For thulium, the ionization energy is 597 kJ/mol. Ytterbium's ionization energy is 603 kJ/mol. The ionization energy of lutetium is 524 kJ/mol. Tables give the ionization energy of hafnium as 659 kJ/mol. What is the ionization energy of tantalum? It is 728 kJ/mol. Tungsten has an ionization energy of 759 kJ/mol. What is the ionization energy of rhenium? It is 756 kJ/mol. For osmium, the ionization energy is 814 kJ/mol. The ionization energy of iridium is 865 kJ/mol. The element platinum has an ionization energy of 864 kJ/mol.